Calculated properties

YAlBr6 (P-1); an estimate of Ce³⁺'s light (r²SCAN+U ΔSCF and a learned potential's force constants); estimated Stokes shift of Ce³⁺: 0.17 eV; estimated width of each of Ce³⁺'s two emission bands at 300 K: 157 meV
Zn5Fe4 (I4/mmm); r²SCAN; states at the Fermi level: 0.40 per eV per atom
C26H31N3O6 (P1); r²SCAN+rVV10; nearest neighbours (H–N): 1.01 Å; nearest neighbours (C–H): 1.08 Å; nearest neighbours (C–O): 1.21 Å; nearest neighbours (N–N): 1.36 Å; nearest neighbours (C–N): 1.37 Å; nearest neighbours (C–C): 1.39 Å
RhYH6 (R-3m), uniaxial [0001] strain of -1%; PBE0; calculated smallest direct gap: 3.701 eV
BaCu2GeS4 (P3121); r²SCAN (remark: signs depend on the cell's orientation); second-harmonic coefficient (d11): -2.17 pm/V
V3RbCs2F12 (P-1); r²SCAN+U shifted to the HSE06 gap; refractive index at long wavelengths: 1.52; electronic permittivity: 2.30; refractive index at 589 nm: 1.53; birefringence at long wavelengths: 0.046; birefringence at 589 nm: 0.043; Abbe number: 36
ZrSiC2 (R3m); rev-vdW-DF2; energy of formation: 0.3 eV/atom
GaCa6N5 (P6_3/mcm), N_i, growth conditions most conducive to defect formation; r²SCAN with HSE06 band edges (remark: further charges may be stable); formation energy with Fermi level at valence band top (charge -3): 7.37 eV
GaRh3Sc2 (P-3m1); r²SCAN; energy of formation: -1.0 eV/atom
In4Fe8Y (I4/mmm); r²SCAN; shear modulus: 57 GPa; Young's modulus: 146 GPa
ordered Sr0.5Ca0.5Te (R-3m); r²SCAN+rVV10; energy of formation: -2.0 eV/atom
VBaTlF6 (P3m1); r²SCAN+U; other spins edge below the valence band top: 1.63 eV; other spins edge above the conduction band bottom: 1.18 eV
A15 BiNb3 (100) surface, terminated by a half-occupied layer of Nb over Nb2Bi; r²SCAN; outer atoms move out from slab middle (Nb): -0.31 Å
Mg3BN3 (P6_3/mmc), n-type conduction; HSE06 with spin–orbit coupling; Seebeck coefficient at 300 K (doping 1e+18 per cm³): -363 μV/K; Seebeck coefficient at 300 K (doping 1e+19 per cm³): -177 μV/K; Seebeck coefficient at 300 K (doping 1e+20 per cm³): -50 μV/K
RhGeTe4 (C2/m); r²SCAN+rVV10; band centre from the Fermi level (filled shells, Te 5s): -11.42 eV; electrons per atom (filled shells, Te 5p): 4.1; band centre from the Fermi level (filled shells, Te 5p): -3.16 eV
AgGaSi2P4 (I-4), carriers: holes, per-atom: 0.1; PBEsol; superconducting temperature with 0.1 holes per atom: 5.1 K; superconducting temperature by anisotropic theory with 0.1 holes per atom: 5.2 K; electron-phonon coupling λ with 0.1 holes per atom: 0.72; logarithmic mean energy of the phonons that couple with 0.1 holes per atom: 13.7 meV